Simulation summary

r2SCAN with HSE06 band edges run on Ba3Zr2O7 (space group I4/mmm), Ba on Zr's site (remark: further charges may be stable) finished: charge-state transition level (2−/0) referenced to the VBM = 1.58 eV, charge-state transition level (2−/0) under the CBM = 3.11 eV
r2SCAN+rVV10 run on Fr2SrCdAt6 (space group P21/c), (011) surface finished: surface formation energy = 0.21 J/m^2
r2SCAN + SOC run on rhombohedral CaBi2Se4 (calcium bismuth selenide) (space group No. 166) (remark: The undoped crystal's own electrons and holes change the coefficient by 10 μV/K or more up to 10¹⁸ per cm³ at 600 K and up to 10¹⁹ at 900 K, and the second set's often at heavier doping and lower temperature too. Those values, of which some even have their sign reversed, hang on the gap, and on giving electrons and holes the same relaxation time. r2SCAN usually makes a gap too narrow. HSE06 gives these bands a gap of 0.58 eV) finished: thermoelectric power of the undoped crystal parallel to the a axis at 300 K = -297 μV K⁻¹, thermoelectric power of the undoped crystal parallel to the a axis at 600 K = -183 μV K⁻¹, thermoelectric power of the undoped crystal parallel to the a axis at 900 K = -138 μV K⁻¹, thermopower S (undoped, c direction, 300 K) = -147 μV K⁻¹, thermopower S (undoped, c direction, 600 K) = -143 μV K⁻¹
r2SCAN+rVV10 with HSE06 band edges run on Pnnm Bi2O2S(021) on P-3m1 La2O3(01-11) finished: valence band offset E_v(Bi2O2S) − E_v(La2O3) = 1.37 eV, conduction band offset E_c(Bi2O2S) − E_c(La2O3) = -2.57 eV
r²SCAN run on tetragonal Y-Pt-Zn-Al compound Y2Pt3ZnAl4 (space group No. 115) finished: density of states at the Fermi energy including spin-orbit interaction = 0.56 per eV per atom, atomization energy per atom with SOC = 4.98 eV atom⁻¹
HSE06 run on MoMn2P12 (space group C2/c), (10-1) surface, ending in P over 3 P, from the bulk band edges finished: VBM depth below vacuum = 5.63 eV
r²SCAN run on rhombohedral Ca15CdIn31AlO64 (space group No. 160) finished: average volume per atom = 14.2 A^3/atom
PBEsol run on tetragonal V-Fe-Cu compound V2FeCu5 (space group No. 115) finished: heat of formation = 0.15 eV atom⁻¹
r²SCAN run on tetragonal Sr-Au-Sn compound Sr4Au7Sn9 (space group No. 115) finished: density of states at the Fermi energy including spin-orbit interaction = 0.34 per eV per atom
AMSET without the carriers' screening of phonons (r2SCAN's bands fitted to HSE06's, with spin-orbit coupling) run on orthorhombic Cu2HgSiTe4 (space group No. 31), temperature: 600, bands: hse06, carriers: holes, doping: 19 finished: AMSET-predicted Seebeck coefficient α at n_h = 10¹⁹ cm⁻³ and T = 600 K = 344 μV K⁻¹, maximum p-type power factor at 600 K from AMSET = 17.3 μW/(cm K²), AMSET best-axis power factor S²σ at optimal hole doping at 600 K = 18.4 μW/(cm K²), ratio of the maximum p-type power factor along the best axis to the worst-axis power factor at the same carrier concentration (AMSET, 600 K) = 1.2, ZT_max (p-type, T = 600 K, κ_ph assumed) = 0.63
r²SCAN run on orthorhombic Ba-La-Ag compound BaLaAg2 (space group No. 31) finished: L* = 75, color coordinate a* = 1, b* = 3, chroma in the CIE L*a*b* colour space = 3
r²SCAN run on rhombohedral Ca4N2HBr (space group No. 166) finished: pressure derivative of the band gap = -9.5 meV/GPa, calculated bandgap volume deformation potential α_V = 0.53 eV, calculated hydrostatic deformation potential of the lowest direct gap (dE/d ln V) = 0.53 eV, bulk modulus −V(∂P/∂V) = 56.1 GPa
r2SCAN+U+rVV10 run on C4H6Mn2O6 (space group P21/c) finished: G-modulus = 18.7 GPa, Young modulus = 48.8 GPa, lateral contraction ratio ν = 0.30, calculated density = 2.53 g/cm^3, bulk modulus −V(∂P/∂V) = 39.8 GPa, A^U = 1.5
r²SCAN run on monoclinic CaNb(PO4)2(001) (space group No. 12), top layer a half-occupied layer of Ca, then O finished: energy of filled surface states above the top of the valence band = 0.33 eV, average surface stress (f_xx + f_yy)/2 (positive in tension) = -0.9 N/m
WC run on hexagonal ordered ScSe0.5Te0.5 (space group No. 194) finished: heat of formation = -1.41 eV atom⁻¹
r²SCAN run on monoclinic Sr-Cu-Au-Al compound Sr2CuAu6Al (space group No. 12) finished: elastic constant C46 = -8.7 GPa
r²SCAN run on MgRh2Bi (space group I4/mmm) finished: ε_2^inter(0.5 eV) = 23, ε_2^inter(0.75 eV) = 23, ε_2^inter(1 eV) = 28, ε_2^inter(1.25 eV) = 29, ε_2^inter(1.5 eV) = 22, ε_2^inter(2 eV) = 22
r²SCAN run on SrAlF6 (space group R-3m) finished: density of states at the Fermi level = 0.49 per eV per atom
r²SCAN run on tetragonal SrCaTi2N4 (strontium calcium titanium nitride) (space group No. 99) finished: max. EO coefficient r_ij = 1.04 pm/V, maximum n³r = 20.2 pm/V, largest n³r divided by the dielectric constant along the field = 0.63 pm/V
r²SCAN run on Sr4BiO6 (space group R-3c), (01-12) surface, ending in half a plane of Bi over O finished: electron work function = 3.54 eV
MACE-MPA-0 (machine-learned potential) run on monoclinic Ga2AlBN4 (space group No. 6) (remark: without LO-TO splitting) finished: maximum zone-center phonon frequency (no LO-TO splitting) = 865 cm-1
r²SCAN run on SnGeO4 (space group I41md) finished: elastic constant C11 = 433 GPa, elastic constant C12 = 5.6 GPa, elastic constant C13 = 159 GPa, elastic constant C33 = 512 GPa, elastic constant C44 = 116 GPa, elastic constant C66 = 38.7 GPa
MS0 run on In3GaAl2P6 (space group C222) finished: heat of formation = -0.45 eV atom⁻¹
HSE06 run on orthorhombic Ti3O5 (titanium oxide) (space group No. 36) finished: calculated E_g^dir = 1.57 eV [measured: Ti3O5 (C2/m): band gap 0.3 eV (single crystal, 295 K, onset of optical conductivity from polarized reflectivity)]